Simulation summary

At the r2SCAN+rVV10 level, La₀.₆₉Hf₀.₂₆Zr₀.₀₅O₁.₆₆ glass (remark: a learned potential made the glass; this method failed its lab check; its conductivities tend to be low) shows an Allen-Feldman thermal conductivity at 100 K of 0.415 W/m·K, an Allen-Feldman thermal conductivity at 150 K of 0.548 W/m·K, an Allen-Feldman thermal conductivity at 200 K of 0.638 W/m·K, an Allen-Feldman thermal conductivity at 250 K of 0.697 W/m·K, an Allen-Feldman thermal conductivity at 400 K of 0.784 W/m·K and an Allen-Feldman thermal conductivity at 500 K of 0.808 W/m·K.

At the r2SCAN+rVV10 level, a Sc₂C(011̄1)/Ni₂Si(100) stack shows a work of separation of 3.56 J/m2, a shortest interatomic distance across the interface of 1.88 Å and a Φ(Sc₂C) − Φ(Ni₂Si) of -1.42 eV.

According to r2SCAN, Li2Cu2TeO6 [C2/m] has a Te a-axis RMS displacement at 298 K of 0.062 Å, a r.m.s. amplitude of vibration of tellurium parallel to the b axis at 298 K of 0.053 Å, a u_rms of Te along c at 298 K of 0.071 Å, an O a-axis RMS displacement at 298 K of 0.088 Å, a r.m.s. amplitude of vibration of oxygen parallel to the b axis at 298 K of 0.074 Å and a u_rms of O along c at 298 K of 0.092 Å.

At the r2SCAN level, MgHgZnF₆ [#163] shows a ΔE_f of -2.65 eV/atom.

At the r2SCAN with HSE06 band edges level, a Cr_Cu center in Cu₂CdSiSeS₃ [#8] (in the growth that favours it most) (remark: further charges may be stable) shows a ΔH_f (E_F = E_VBM + E_g/2) of 1.44 eV.

At the HSE06 level, an Al_Zn center in ordered Mg₀.₂₅Zn₀.₇₅S [#215] shows a transition level ε(0/+) measured from the VBM of 3.52 eV and a transition level ε(0/+) measured down from the CBM of 0.05 eV.

According to r2SCAN, pyrochlore indium germanate has a ΔE_f of -1.84 eV/atom.

At the r2SCAN level, LiEuF4 [I41/a] shows a ΔE_f of -3.72 eV/atom.

According to r2SCAN with spin–orbit coupling, n-type conduction in Ag₂HgGeS₄ [#7] (remark: The undoped crystal's own electrons and holes change the coefficient by 10 μV/K or more up to 10¹⁸ per cm³ at 900 K, and the second set's often at heavier doping and lower temperature too. Those values hang on the gap, and on giving electrons and holes the same relaxation time. r2SCAN usually makes a gap too narrow. HSE06 gives these bands a gap of 1.54 eV) has a highest power factor normalised by the relaxation time at 300 K of 1.4 ×10¹⁰ W/(m K² s), a highest power factor normalised by the relaxation time at 600 K of 3.9 ×10¹⁰ W/(m K² s) and a highest power factor normalised by the relaxation time at 900 K of 6.9 ×10¹⁰ W/(m K² s).

According to r2SCAN+U, W₃O₈ [#13] has an elastic tensor component C11 of 195 GPa, an elastic tensor component C12 of 83.7 GPa, an elastic tensor component C13 of 88.2 GPa, an elastic tensor component C22 of 210 GPa, an elastic tensor component C23 of 117 GPa and an elastic tensor component C33 of 212 GPa.

Experiment gives MgO (Fm-3m) a transverse speed of sound of 5.968 km/s (polycrystal, 99.95% dense, 295 K, ultrasonic interferometry) and a Debye temperature of 946 K (limit as T approaches 0 K). Experiment gives MgO (periclase, Fm-3m) a longitudinal speed of sound of 9.7 km/s (298 K, VRH aggregate from single-crystal moduli). According to r2SCAN, magnesium oxide [#186] has a bulk-to-shear modulus ratio of 2.41, a longitudinal wave speed c_L of 8.32 km s⁻¹, a transverse sound velocity of 4.30 km s⁻¹, a mean acoustic wave velocity of 4.82 km s⁻¹, a Debye characteristic temperature of 629 K and a glass limit of κ_lat of 1.8 W/m·K.

At the r2SCAN shifted to the HSE06 gap level, TlZnRuF₆ [#74] shows a calculated absorption onset relative to the band gap of 0.33 eV, a direct absorption edge (α = 10 μm⁻¹) of 4.27 eV, an absorption coefficient at 589 nm from direct transitions of 0.00 per μm and a theoretical maximum power conversion efficiency of a 0.5 μm thick solar cell from direct absorption of 1.9 %.

According to PBEsol, Ir₂Cu₃ [#166] has a ΔE_f of 0.07 eV/atom.

According to r2SCAN, EuOs₂P₂ [#139] has a B_0 of 94 GPa.

According to r2SCAN, InGa₂Sn₂ [#127] has a Ga NQCC (absolute value) of 8.19 MHz, a position of the highest-frequency peak in the gallium NQR spectrum of 4.48 MHz, an EFG tensor eigenvalue V_zz for Sn of -4.54 ×10²¹ V/m² and an asymmetry parameter of the electric field gradient at Sn of 0.79.

At the LDA level, ordered PbS₀.₂Te₀.₄Se₀.₄ [#44] (remark: doubtful: it includes the strain energy of another functional's geometry) shows a formation energy referenced to the Immm phases of Pb₅SSe₄ and Pb₅STe₄ of 17.36 meV per atom.

At the r2SCAN+rVV10 level, KNaAuSb [Amm2] shows an electron effective mass along the a axis of 0.11 m_0, an electron effective mass along the c axis of 0.51 m_0 and an electron m* (∥ b) of 0.56 m_0.

At the r2SCAN level, Ta4NbW4 [I4/mmm] shows a Ta 5d contribution to N(E_F) in states per eV per Ta atom of 0.74, a Nb 4d contribution to N(E_F) in states per eV per Nb atom of 1.14 and a W 5d contribution to N(E_F) in states per eV per W atom of 0.57.

At the r2SCAN level, RbCuInF₆ [#74] shows an energy separation to the next valence band of the same spin of 0.65 eV.

According to r2SCAN with spin–orbit coupling, Na₂CuP [#63] (remark: The undoped crystal's own electrons and holes change the coefficient by 10 μV/K or more up to 10¹⁹ per cm³ at 900 K, and the second set's often at heavier doping and lower temperature too. Those values hang on the gap, and on giving electrons and holes the same relaxation time. r2SCAN usually makes a gap too narrow. HSE06 gives these bands a gap of 1.31 eV) has an intrinsic a-axis thermopower at 600 K of -186 uV/K, an intrinsic a-axis thermopower at 900 K of -215 uV/K, an undoped thermopower at 600 K with ∇T along b of -284 uV/K, an undoped thermopower at 900 K with ∇T along b of -262 uV/K, an intrinsic Seebeck coefficient along the c axis at 600 K of -392 uV/K and an intrinsic Seebeck coefficient along the c axis at 900 K of -274 uV/K.

According to DD-RSH-CAM, an Alᵢ center in Al₂MoO₆ [#136] has a transition level ε(2+/3+) measured from the VBM of 2.01 eV and a transition level ε(2+/3+) measured down from the CBM of 1.04 eV.

At the r2SCAN+D3(BJ) level, ordered AlP₀.₅As₀.₂₅Sb₀.₂₅ [#156] shows a volume per atom of 22.9 A^3/atom.

According to r2SCAN, ordered In₀.₂₅Ga₀.₇₅P₀.₇₅As₀.₂₅ [#160] has a softest optical mode frequency at q = 0 (negative if unstable) of 46.31 1/cm.

At the r2SCAN level, Y3Ni6Al2 [Im-3m] shows a B_0 of 110 GPa.

At the r2SCAN+U level, Ba₁₆Sc₇ZrMo₈O₄₈ [#139] shows a ΔE_f of -3.12 eV/atom.

According to PBEsol, Ta₂MnFeIr₂Al₂ [#115] has a softest optical mode frequency at q = 0 (negative if unstable) of 108.5 1/cm.

At the r2SCAN level, MgMnB₄ [#65] shows a B_0 of 194 GPa.

According to r2SCAN, ordered Ba₀.₂₅Sr₀.₅Ca₀.₂₅ [#10] has a plasma frequency ω_p of 1.42 eV, a root-mean-square Fermi velocity of 2.37 ×10⁵ m/s, a min. plasma freq. of 1.28 eV and a maximum plasma frequency of 1.52 eV.

According to r2SCAN+rVV10 with HSE06 band edges, Pt vacancy in PtS2 [R-3m] has a transition level ε(+/2+) measured from the VBM of 0.18 eV, a transition level ε(+/2+) measured down from the CBM of 1.58 eV, a transition level ε(0/+) measured from the VBM of 0.52 eV, a transition level ε(0/+) measured down from the CBM of 1.24 eV, a transition level ε(-/0) measured from the VBM of 1.24 eV and a transition level ε(-/0) measured down from the CBM of 0.52 eV.

At the r2SCAN+rVV10 with HSE06 band edges level, a Te_Sb center in YSbS₃ [#11] (in the growth that favours it most) (remark: further charges may be stable) shows a charge-state +1 formation energy (E_F at the VB maximum) of -0.05 eV, a charge-state 0 formation energy (E_F at the VB maximum) of 0.79 eV and a charge-state -1 formation energy (E_F at the VB maximum) of 1.62 eV.

As measured, SrSO4 (Pnma) has a volume of 12.83 Å³/atom (diffraction). At the MACE-MPA-0 (a learned potential that was trained on PBE), at its own relaxed structure and not DFT's level, celestine (SrSO4) [Pnma] shows a volume per atom of 13.5 A^3/atom.

At the r2SCAN level, MnVS3 [P21/m] shows a volume per atom of 17.6 A^3/atom.